Computed values

Within DFT (r2SCAN), w-BN is found to have a magnetic moment of 0.00 μB/atom.

Ba₅O₄Te (Immm) was studied in DFT (r2SCAN), where its formation energy equals -2.58 eV/atom.

HgCrF₈ (Cmmm) was studied in r²SCAN+rVV10 (remark: the magnetic order is undecided), where its largest atomic moment equals 0.48 μB, its magnetisation equals 0.00 T and its lead of parallel spins over the best other order equals 0.0 meV per magnetic atom.

W₂Mo (P-3m1) was studied in DFT-PBEsol, where its resistivity times mean free path, ρλ (in the basal plane) equals 7.372 10⁻¹⁶ Ω m² and its resistivity times mean free path, ρλ (along c) equals 7.078 10⁻¹⁶ Ω m².

Within DFT (r2SCAN), double perovskite Ba₂InSbO₆ is found to have a volume of 14.3 Å³/atom.

Within DFT (r2SCAN), Sr₂ZnF₆ (Cmce) is found to have a density of 4.90 g/cm³, an energy above competing phases of 42 meV/atom and a cohesive energy of 4.80 eV/atom.

CsPt₂Se₃ (R-3m) was studied in hybrid DFT (HSE06), where its calculated least direct gap equals 1.76 eV.

Within DFT-PBE, Na₃VCl₆ (P2₁/c) is found to have a magnetic moment of 0.20 μB/atom.

Ba₃W₂O₉ (P-3m1) was studied in hybrid DFT (HSE06), where its calculated least direct gap equals 4.31 eV.

Within DFT (LDA), Nb6RuPd (Pm-3) is found to have a density of 9.67 g/cm³ and a states at Fermi level of 0.89 per eV per atom.

Within DFT-PBEsol, antifluorite Na₂O is found to have a lattice constant a of 5.540 Å, a density of 2.421 g/cm³ and a mean distance to the nearest neighbour of 2.399 Å. Measurements on it find a = 5.55 Å (fluorite, X-ray diffraction) and a density of 2.395 g/cm³.

Within GLLB-SC, an ultrathin sheet of Zn₂PI (bilayer, 180° twist, I on top of I) is found to have a calculated band gap of 1.62 eV.

K2TlBiCl6 (P21) was studied in r²SCAN+rVV10, where its density equals 3.81 g/cm³, its energy above competing phases equals 29 meV/atom and its cohesive energy equals 3.14 eV/atom.

Ba₂CdSb₂ (Cmc2₁) was studied in r²SCAN+rVV10, where its formation energy equals -1.07 eV/atom.

AlB2-type MgB₂ (P6/mmm) was studied in DFT-PBE, where its density of states within about 0.4 eV of the Fermi level equals 0.227 states/eV per atom.

Na₂Mn₂As₂O₇(AsO₄) (C2) was studied in PBE+U, where its density equals 3.52 g/cm³ and its states at Fermi level equals 0.13 per eV per atom.

Cs₂PdH₄ (P4₂/mnm) was studied in r²SCAN+rVV10, where its volume equals 23.6 Å³/atom.

Y2Mg3ZrSi4 (Amm2) was studied in DFT (r2SCAN), where its bulk modulus equals 84 GPa.

Within DFT-PBEsol, ScAl₂N₃ (I-4m2) is found to have a lowest optical phonon at the zone centre (negative if imaginary) of 206.8 cm⁻¹, a mean electronic relative permittivity of 5.564, a mean lattice thermal conductivity at 300 K of 90.47 W/(m K), a lattice thermal conductivity across the c axis at 300 K of 112.3 W/(m K), a mean lattice thermal conductivity at 300 K with a single isotope of each element of 90.54 W/(m K) and a long-wavelength refractive index (mean over directions) of 2.359.

Within DFT-PBEsol, HfZrTi₂O₈ (C222) (+2% biaxial strain parallel to (100), zero out-of-plane strain) is found to have a calculated band gap of 2.21 eV.

Within r²SCAN+rVV10, La2Bi (I4/mmm) is found to have a formation energy of -0.93 eV/atom.

Within DFT-PBEsol, SrAl2 (Fd-3m) (on the lattice of SrRh2) is found to have a resistivity at 300 K of 13.1 μΩ cm.

MgAl₂Ge₂ (P-3m1) was studied in DFT-PBEsol, where its formation energy equals -0.10 eV/atom.

Within r²SCAN+rVV10, BiMgAsTe4 (P21/m) is found to have an exfoliation energy of 42.3 meV/Å² and an exfoliation energy without the dispersion term of 25.7 meV/Å².

KMoSbO6 (Ima2) was studied in DFT (r2SCAN), where its density equals 4.20 g/cm³, its energy above competing phases equals -7 meV/atom and its cohesive energy equals 4.85 eV/atom.

Li₄BaS₃ (I-42m) was studied in hybrid DFT (HSE06), where its calculated least direct gap equals 3.72 eV.

Within r²SCAN+rVV10, K₃I₅ (P4/mmm) is found to have a formation energy of -1.22 eV/atom.

Mo (Im-3m) was studied in DFT-PBE, where its calculated band gap equals 0.00 eV. As measured, it has a band gap of 0 eV (a metal, no gap).

Within hybrid DFT (HSE06), zinc-blende InP (F-43m) is found to have a calculated band gap of 1.32 eV. Experiment gives it a band gap of 1.35 eV (300 K).

An ultrathin sheet of GeSb₂Se₄ (R3m) (2L) was studied in rev-vdW-DF2, where its cleavage energy equals 0.41 J/m2.

Cs4TaSbCl12 (P4/mmm) was studied in r²SCAN+rVV10, where its volume equals 30.6 Å³/atom.

Within HSEsol, CsTlTiO₃ (P2₁) is found to have a magnetic moment of 0.00 μB/atom.